With r2SCAN, we obtain for hexagonal C₃HfReSc (P6̄m2) a charge-current spin polarization Pj (majority spin positive) of 0.0 %, an ωp,min over all directions of 0.28 eV, a plasma frequency maximized over polarization directions of 2.70 eV, a resistivity–mean free path product of 58.1 10⁻¹⁶ Ω m², a ρλ along the best axis of 38.9 10⁻¹⁶ Ω m² and a vF of 5.66 10⁵ m/s.
With PET-OMat-S (machine-learned potential), we obtain for orthorhombic Au₂CuSn₃ (Cmc2₁) a bulk modulus B0 of 72 GPa.
With HSEsol, we obtain for tetragonal beryllium dihydride (P4₂/mnm) a calculated lowest direct band-gap energy E_dir of 5.490 eV.
With PBEsol, we obtain for Al substituting for Sn (site 1 of 2) in Sn2GeSiO8 (Imm2) (1 in 8) a substitution energy E_sub of -1.97 eV.
With r2SCAN, we obtain for hexagonal B₄Ti₃Zn (P6̄m2) a V/N of 10.7 Å³ per atom.
Calculations on Sn2SbTe (P4/mmm) (wavelength: 633, thickness: 10) with PBEsol, from the optical spectrum yield an ωp,intra of 6.25 eV.
Calculations on MoSi2-type CuZr₂ with PBE yield a calculated density of 6.99 g/cm^3, a formation energy with respect to competing phases of -41 meV per atom, a cohesive energy Ec of 5.45 eV atom⁻¹ and a D(EF) of 0.57 per eV per atom.
Calculations on marcasite-type ruthenium ditelluride (Pnnm) with PBEsol yield a calculated density of 8.666 g/cm^3, a mean NN distance of 2.621 Å, a lattice parameter a of 5.285 Å, a lattice parameter b of 6.408 Å, a unit-cell parameter c of 4.031 Å and an avg. NN distance at the Ru site (6 neighbors) of 2.633 Å. In the lab, it shows a = 5.292, b = 6.404, c = 4.012 Å (diffraction, on the paper's own axes). In the lab, RuTe2 (pyrite, Pa-3) shows a density of 9.066 g/cm³.